With rev-vdW-DF2, we obtain for chlorine nitrate in P2_1, No. 4 a ρ_calc of 1.91 g/cm3 and an energy relative to the most stable decomposition products of 42 meV per atom. Calculations on zirconium(III) chloride in C2/m, No. 12 with HSE06+D3 yield a net magnetization of 0.00 Bohr magnetons per atom. With PBE+D3(BJ), we obtain for a 2D form of SnCuO2 in P4mm, No. 99 (3 layers) a cleaving energy of 0.40 J/m². With RPBE, we obtain for the Os3Ge layer on the (0001) face of osmium held at 285 °C a centre of gravity of the d band of -1.63 eV, a minimum site-exchange energy with the second layer of 1.94 eV and an adsorption energy of CO of -1.67 eV. With r2SCAN meta-GGA, we obtain for sodium tetrahydroaluminate in P-6, No. 174 a net magnetization of 0.00 Bohr magnetons per atom. With r2SCAN meta-GGA, we obtain for HoZn3 in Cmcm, No. 63 (no spin) a ΔE_f of -0.35 eV atom⁻¹. When BaSn (Cmcm) is measured, the volume is 38.53 Å³/atom (diffraction). Calculations on BaSn in Cmcm, No. 63 with DFT (PBEsol) yield a cell volume per atom of 38.1 Å^3/atom. With r²SCAN+rVV10, we obtain for NaCl-type caesium iodide a net magnetization of 0.00 Bohr magnetons per atom. Calculations on Ca3Mg in Pm-3m, No. 221 with r²SCAN+rVV10 yield a ρ_calc of 1.65 g/cm3, an energy relative to the most stable decomposition products of 41 meV per atom, an energy of cohesion of 2.12 eV atom⁻¹ and a density of states at the Fermi energy of 1.07 per eV per atom. With HSE06 hybrid DFT, we obtain for InTaOF4 in P-1, No. 2 a calculated bandgap energy of 2.96 eV. With HSE06 hybrid DFT, we obtain for BaCaBe4N4 in I422, No. 97 a calculated bandgap energy of 2.78 eV. Calculations on LiBe2P2 in P-3m1, No. 164 with isotropic Eliashberg theory in PBEsol yield an isotropic Eliashberg T_c of 4.4 K. With r2SCAN meta-GGA, we obtain for BaAuSi in Immm, No. 71 a ρ_calc of 7.27 g/cm3, an energy relative to the most stable decomposition products of 33 meV per atom, an energy of cohesion of 4.05 eV atom⁻¹ and a density of states at the Fermi energy of 0.51 per eV per atom. Calculations on Ca2AsCl in R-3m, No. 166 with HSEsol yield a calculated bandgap energy of 2.03 eV. Experiment gives SnF2 (monoclinic, C2/c) a density of 4.87 g/cm³ (single crystal). With rev-vdW-DF2, we obtain for beta-tin difluoride in P2_12_12_1, No. 19 a ρ_calc of 4.89 g/cm3 and an energy relative to the most stable decomposition products of -42 meV per atom. Calculations on CaLu2Po4 in Imma, No. 74 with r²SCAN+rVV10 yield a calculated bandgap energy of 0.71 eV. When CaWO4 (I41/a) is measured, the formation enthalpy is -1623 kJ/mol (298 K). With r²SCAN+rVV10, we obtain for calcium wolframate in I4_1/amd, No. 141 a ΔE_f of -2.84 eV atom⁻¹. Calculations on KAs2BrCl6 in Cmc2_1, No. 36 with HSE06 hybrid DFT yield a calculated lowest direct bandgap of 3.81 eV. Calculations on pyrochlore indium digermanate with HSE06 hybrid DFT yield a net magnetization of 0.00 Bohr magnetons per atom. With r²SCAN+rVV10, we obtain for NaHfON in R3m, No. 160 a ρ_calc of 7.75 g/cm3, an energy relative to the most stable decomposition products of 45 meV per atom and an energy of cohesion of 6.13 eV atom⁻¹. Calculations on TiTaSi2 in P4/mmm with DFT (PBEsol) yield a lowest zone-center optical phonon frequency (negative if imaginary) of 85.35 1/cm. Calculations on Y6Ru2N3 in P4/mmm, No. 123 with r²SCAN+rVV10, from the Fermi surface yield an average plasma frequency ω_p of 3.69 eV. With r2SCAN meta-GGA, we obtain for L21 ScPt2In a cell volume per atom of 17.6 Å^3/atom. Calculations on ScOs2B3 in Cmcm, No. 63 with r2SCAN meta-GGA yield a ρ_calc of 11.86 g/cm3, an energy of cohesion of 7.04 eV atom⁻¹ and a density of states at the Fermi energy of 0.18 per eV per atom.